First-principles data

BaZn2P2 in P-3m1, #164 by r2SCAN meta-GGA → volume 22.1 Å3/atom [expt.: BaZn2P2 (I4/mmm): volume = 21.37 Å³/atom (diffraction)]
KAlTe2 in C2/c, #15 by SCAN+rVV10 → volume 35.8 Å3/atom
YAl3C3 in P63/mmc by r2SCAN meta-GGA → volume 12.5 Å3/atom
LiPt2CdGa2 in P-3m1, #164 by r2SCAN meta-GGA → volume 15.7 Å3/atom
VPd7 in I4/mmm, +2% uniaxial strain along [110] by MEAM (force field) → volume 14.7 Å3/atom
TlAgZrTeSeS in P21/m, #11 by r²SCAN+rVV10 → volume 25.5 Å3/atom
MoCrNi2 in P4/mmm, #123 by r2SCAN meta-GGA → volume 12.2 Å3/atom
V4GaSiN2 in P-6m2 by r2SCAN meta-GGA → volume 11.4 Å3/atom
ordered Cs0.5Rb0.5CaBi in P4mm, #99 by DFT (PBEsol) → volume 42.8 Å3/atom
Al6GaP4As3 in R3m by r2SCAN meta-GGA → volume 21.5 Å3/atom
Li4ZnN2 in R-3m, #166 by TM → volume 10.1 Å3/atom
Ce2MgSi2 in P4/mbm by r2SCAN meta-GGA → volume 24.0 Å3/atom
ordered GaAs0.2Sb0.8 in R3m, #160 by PET-OMAD-S (machine-learned potential) → volume 27.3 Å3/atom
CuSc3O5 in Pmn21 by r2SCAN meta-GGA → volume 12.2 Å3/atom
Cs2Ag2TiS4 in P42/mcm by DFT (PBE) → volume 28.9 Å3/atom [expt.: volume = 27.35 Å³/atom (153 K, diffraction)]
UCo4Pb in F-43m, #216 by DFT-LDA → volume 13.4 Å3/atom
Y3Zn2Si in P4/mmm, #123 by GAM → volume 22.2 Å3/atom
Pd2P4SO11 in P2 by HSE06 hybrid DFT → volume 15.1 Å3/atom
Mg5Ga5Al2 in C2/m, #12 by r2SCAN meta-GGA → volume 18.9 Å3/atom
Ti3OCl7 in Cm by r²SCAN+U+rVV10 → volume 21.8 Å3/atom
Mn0.75Sc0.25CoSi in Pnma, #62, randomly substituted solid solution by r2SCAN meta-GGA → volume 12.7 Å3/atom
BaSr2La3Te6 in P-4m2, #115 by r²SCAN+rVV10 → volume 35.9 Å3/atom
Li3YBr6 in C2/c, #15 by r²SCAN+rVV10 → volume 25.5 Å3/atom
SrCr6S8 in R-3, #148 by r2SCAN meta-GGA → volume 18.9 Å3/atom
Nb5Te4 in I4/m, #87 by r2SCAN meta-GGA → volume 22.2 Å3/atom [expt.: volume = 21.63 Å³/atom (diffraction)]
TiC in P-6m2, #187 by DFT (PBEsol) → volume 10.5 Å3/atom [expt.: TiC (Fm-3m): volume = 10.13 Å³/atom (diffraction)]
FrK2CoO2 in I4/mmm, #139 by r2SCAN meta-GGA → volume 22.9 Å3/atom
RbTlMoO4 in P21/m by r2SCAN meta-GGA → volume 20.3 Å3/atom
ordered W2.5Mo0.5Ni in P-4m2, #115 by r2SCAN meta-GGA → volume 14.5 Å3/atom
Sc4BN5 in P21, #4 by r2SCAN meta-GGA → volume 10.8 Å3/atom
PdAu3 in Fmmm, #69 by TM → volume 16.4 Å3/atom
AgAu6Zn3 in P21/m by r2SCAN meta-GGA → volume 16.4 Å3/atom